The first ionization energy of gold is 9.23 eV.

For americium, the first ionization energy is 5.97 eV.

The first ionization energy of samarium is 5.64 eV.

Tables give the first ionization energy of uranium as 6.19 eV.